{"compound": "Co2NiPd2", "space_group": "I4mm", "method": "HSE", "net spin moment [μB/atom]": 1.1}
{"compound": "CsIrF6", "space_group": "R-3", "method": "r²SCAN", "net spin moment [μB/atom]": 0.0}
{"compound": "KP2PdRb", "space_group": "Cmc21", "method": "r²SCAN+rVV10", "net spin moment [μB/atom]": 0.0}
{"compound": "Mg3Te4Zn", "space_group": "P-43m", "method": "r²SCAN+rVV10", "net spin moment [μB/atom]": 0.0}
{"compound": "BFe2O4", "space_group": "P21/c", "method": "r²SCAN+U", "net spin moment [μB/atom]": 0.0}
{"compound": "double perovskite Ba2FeMoO6", "space_group": "Fm-3m", "system": "-2.4% biaxial strain in the (110) plane", "measured": "unstrained Ba2FeMoO6 (Fm-3m): saturation moment per atom 0.39 μB (powder, 5 K, SQUID magnetometry at 5 T)", "method": "HSE", "remark": "doubtful", "net spin moment [μB/atom]": 0.4}
{"compound": "PSeU", "space_group": "P4/nmm", "system": "+2.4% [001] uniaxial strain", "measured": "unstrained PSeU (I4/mmm): saturation moment per atom 0.3433 μB (5 K, spontaneous moment from easy-axis magnetisation)", "method": "GGA-PBEsol", "net spin moment [μB/atom]": 0.7}
{"compound": "AsKLa4Te4", "space_group": "R-3m", "method": "r²SCAN", "net spin moment [μB/atom]": 0.0}
{"compound": "Cs3NaO9Os2", "space_group": "P63/mmc", "method": "r²SCAN", "net spin moment [μB/atom]": 0.0}
{"compound": "CoCu4Ni7", "space_group": "P-3m1", "method": "r²SCAN", "net spin moment [μB/atom]": 0.5}
{"compound": "CrZrS2Br2", "space_group": "Pmm2", "method": "r²SCAN+rVV10", "net spin moment [μB/atom]": 0.5}
{"compound": "CaLaY2", "space_group": "R-3m", "method": "r²SCAN", "net spin moment [μB/atom]": 0.1}
{"compound": "NO2YZr", "space_group": "Ibca", "method": "r²SCAN", "net spin moment [μB/atom]": 0.0}
{"compound": "Br8KMnSr2", "space_group": "P2/m", "method": "r²SCAN+U+rVV10", "net spin moment [μB/atom]": 0.0}
{"compound": "Al4Fe5Si", "space_group": "P4/mmm", "system": "(110)-plane biaxial strain: -3%", "method": "HSE", "remark": "doubtful: the cell isn't fully relaxed", "net spin moment [μB/atom]": 0.4}
{"compound": "F4KNp", "space_group": "Cmmm", "method": "r²SCAN+U", "net spin moment [μB/atom]": 0.0}
{"compound": "MnPS3", "space_group": "P-31m", "method": "r²SCAN+rVV10", "net spin moment [μB/atom]": 0.0}
{"compound": "C2Cr6N", "space_group": "P-31m", "method": "r²SCAN", "net spin moment [μB/atom]": 0.0}
{"compound": "Magnéli phase tetratitanium heptoxide", "method": "optB88-vdW", "net spin moment [μB/atom]": 0.1}
{"compound": "Co2PtNi3", "space_group": "R-3m", "method": "GGA-PBEsol", "net spin moment [μB/atom]": 0.9}
{"compound": "Fe4MnTi5", "space_group": "P4/mmm", "method": "r²SCAN", "net spin moment [μB/atom]": 0.0}
{"compound": "Mg3Ni4Zr", "space_group": "P4/mmm", "method": "r²SCAN", "net spin moment [μB/atom]": 0.0}
{"compound": "AlLa2Zn3", "space_group": "Imm2", "method": "r²SCAN", "net spin moment [μB/atom]": 0.2}
{"compound": "Ba2MgO6Os", "space_group": "Fm-3m", "method": "r²SCAN", "net spin moment [μB/atom]": 0.2}
{"compound": "Cl7Cu2Rb3", "space_group": "Ccce", "method": "r²SCAN+U+rVV10", "net spin moment [μB/atom]": 0.0}
{"compound": "Hg2ITl", "space_group": "I4/mmm", "method": "r²SCAN+rVV10", "net spin moment [μB/atom]": 0.0}
{"compound": "BaCo(SeO4)2", "space_group": "R-3", "method": "r²SCAN+U", "net spin moment [μB/atom]": 0.2}
{"compound": "Cs2F2S2U", "space_group": "C2/m", "method": "r²SCAN+rVV10", "net spin moment [μB/atom]": 0.0}
{"compound": "As2Cd2CuO8", "space_group": "P-1", "method": "r²SCAN", "net spin moment [μB/atom]": 0.0}
{"compound": "GdLiS3Yb", "space_group": "C2/m", "method": "r²SCAN", "net spin moment [μB/atom]": 0.0}
{"compound": "MoO6SrV", "space_group": "P1", "method": "r²SCAN+U", "net spin moment [μB/atom]": 0.1}
{"compound": "C2H10Co2F4N2O6P2", "space_group": "C2/c", "method": "r²SCAN+rVV10", "net spin moment [μB/atom]": 0.0}